Calculated properties

According to r²SCAN, Tm2Ni21B6 (thulium nickel boride) (Fm-3m, no. 225) has a bulk modulus of 222 GPa.

According to r²SCAN, Y2ZnO4 (yttrium zinc oxide) (C2/m, no. 12) has a bulk modulus of 123 GPa.

At the r²SCAN level, o-lithium tetrahydridoborate shows a bulk modulus of 13.6 GPa. In experiments on LiBH4 (Pnma), the bulk modulus is 14.5 GPa.

At the r²SCAN level, intermetallic CePdGa3 (Cmcm, no. 63) shows a bulk modulus of 90.5 GPa.

According to r²SCAN, CuV3O8 (copper vanadium oxide) (Cm, no. 8) has a bulk modulus of 54.2 GPa.

At the r2SCAN+rVV10 level, Cu2Al2Te3Se (C2) shows a bulk modulus of 62.1 GPa.

At the r²SCAN level, Ba3LaInO6 (barium lanthanum indium oxide) (R-3c, no. 167) shows a bulk modulus of 89.2 GPa.

According to r2SCAN+rVV10, Mo2Sb2O11 (R-3m, no. 166) has a bulk modulus of 37.4 GPa.

According to r²SCAN, G-phase Sc6Ni7Al16 has a bulk modulus of 123 GPa.

At the r²SCAN level, intermetallic Ti4Cu3Ga (R-3m, no. 166) shows a bulk modulus of 130 GPa.

At the r2SCAN+rVV10 level, Tb7RuI12 (terbium ruthenium iodide) (R-3, no. 148) shows a bulk modulus of 21.0 GPa.

At the r²SCAN level, Mg2ZnMoO6 (magnesium zinc molybdenum oxide) (R3, no. 146) shows a bulk modulus of 78.1 GPa.

According to r²SCAN, intermetallic Hf3Mn2Ni (P4/mmm, no. 123) has a bulk modulus of 167 GPa.

According to r2SCAN+rVV10, ordered HfSe0.5S1.5 (P-3m1, no. 164) has a bulk modulus of 28.4 GPa.

At the r²SCAN level, ZnGaPS (R3m) shows a bulk modulus of 82.1 GPa.

According to r²SCAN, intermetallic Ce3PdIn11 (P4/mmm, no. 123) has a bulk modulus of 60.5 GPa.